At the BLYP level, KCdCl2Br (P4/mmm, tetragonal) shows a bulk modulus of 25 GPa.

At the r2SCAN meta-GGA level, SrCaB5O9Cl·H2O (P1) shows a bulk modulus of 85 GPa.

At the PET-OMat-S (machine-learned potential) level, BaCaPd (P2_1/m, monoclinic) shows a bulk modulus of 19 GPa.

According to r2SCAN meta-GGA, MgBe3Se4 (P-43m, cubic) has a bulk modulus of 71 GPa.

According to DFT (PBEsol), Zr4AlAs (P4/mcc, tetragonal) has a bulk modulus of 120 GPa.

According to r2SCAN meta-GGA, high-temperature La2WO6 has a bulk modulus of 129 GPa.

At the r2SCAN meta-GGA level, SrMnCoAs2 (I-4m2) shows a bulk modulus of 55 GPa.

According to r2SCAN meta-GGA, pentlandite-type Co8RuS8 has a bulk modulus of 125 GPa.

Experiment gives TaP (I41md) a bulk modulus of 225 GPa (synchrotron XRD in a diamond anvil cell). According to DFT (PBEsol), TaP (tantalum monophosphide) (Fm-3m, cubic) has a bulk modulus of 200 GPa.

At the DFT (PBEsol) level, MgYPt4 (F-43m) shows a bulk modulus of 182 GPa.

According to HSE06+D3(BJ), Hf3Se2 (I4/mmm, tetragonal) has a bulk modulus of 101 GPa.

According to r2SCAN+rVV10, Y5PtSb2 (Pnma, orthorhombic) has a bulk modulus of 69 GPa.

In experiments on SrO (phase not stated), the bulk modulus is 86.5 GPa (160 K, from single-crystal elastic constants). According to r2SCAN meta-GGA, SrO (strontium monoxide) (P6_3/mmc, hexagonal) has a bulk modulus of 75 GPa.

At the PET-OMat-S (machine-learned potential) level, SrCaSn2Te3S (Pm, monoclinic) shows a bulk modulus of 29 GPa.

According to r2SCAN meta-GGA, LaPdCuGe2 (P4/nmm) has a bulk modulus of 108 GPa.

At the PET-MAD-S 1.6 (machine-learned potential) level, BaCa3Ge8 (R32) shows a bulk modulus of 52 GPa.